DFT results

cubic ordered Hg₀.₇₅Mg₀.₂₅S (space group P-43m, No. 215)
functional: GGA-PBEsol
remark: doubtful: two programs disagree under PBEsol
mean phonon thermal conductivity κph at a temperature of 300 K: 1.021 W/m·K
direction-averaged lattice contribution to the thermal conductivity at 300 K with every element isotopically pure: 1.022 W/m·K

HgZnTe2 (space group R3m)
functional: PET-OMAD-S (machine-learned potential)
mean phonon thermal conductivity κph at a temperature of 300 K: 1.200 W/m·K
300 K lattice thermal conductivity (LTC) transverse to the c axis: 1.331 W/m·K
c-axis lattice thermal conductivity at 300 K: 0.937 W/m·K
direction-averaged lattice contribution to the thermal conductivity at 300 K with every element isotopically pure: 1.207 W/m·K

chalcopyrite copper indium selenide (space group I-42d, No. 122), at p = 1 GPa
functional: PET-OMat-S (machine-learned potential)
mean phonon thermal conductivity κph at a temperature of 300 K: 5.762 W/m·K
300 K lattice thermal conductivity (LTC) transverse to the c axis: 5.693 W/m·K
c-axis lattice thermal conductivity at 300 K: 5.900 W/m·K
direction-averaged lattice contribution to the thermal conductivity at 300 K with every element isotopically pure: 5.796 W/m·K
expt.: CuInSe2 (I-42d) at ambient pressure: thermal conductivity 4.6 W/(m K) (300 K); CuInSe2 (chalcopyrite, I-42d) at ambient pressure: thermal conductivity 3.7 W/(m K) (300 K)

Mg2PbS3 (space group P-3m1), +2% biaxial strain in the (0001) plane
functional: PET-OMAD-S (machine-learned potential)
mean phonon thermal conductivity κph at a temperature of 300 K: 1.901 W/m·K
300 K lattice thermal conductivity (LTC) transverse to the c axis: 2.033 W/m·K
c-axis lattice thermal conductivity at 300 K: 1.636 W/m·K
direction-averaged lattice contribution to the thermal conductivity at 300 K with every element isotopically pure: 1.911 W/m·K

cubic ordered NaBr₀.₂₅Cl₀.₇₅ (space group Pm-3m, No. 221)
functional: r²SCAN
mean phonon thermal conductivity κph at a temperature of 300 K: 3.188 W/m·K
direction-averaged lattice contribution to the thermal conductivity at 300 K with every element isotopically pure: 3.206 W/m·K

In4Ga2P3Bi3 (space group Pmm2)
functional: r²SCAN
remark: doubtful; metallic, and in good metals electrons carry most of the heat; the lattice part leaves out scattering by electrons, so may be too high
mean phonon thermal conductivity κph at a temperature of 300 K: 2.298 W/m·K
direction-averaged lattice contribution to the thermal conductivity at 300 K with every element isotopically pure: 2.305 W/m·K

rhombohedral CaCdO₂ (space group R-3m, No. 166)
functional: GGA-PBEsol
remark: doubtful
mean phonon thermal conductivity κph at a temperature of 300 K: 7.861 W/m·K
c-axis lattice thermal conductivity at 300 K: 6.171 W/m·K
direction-averaged lattice contribution to the thermal conductivity at 300 K with every element isotopically pure: 7.998 W/m·K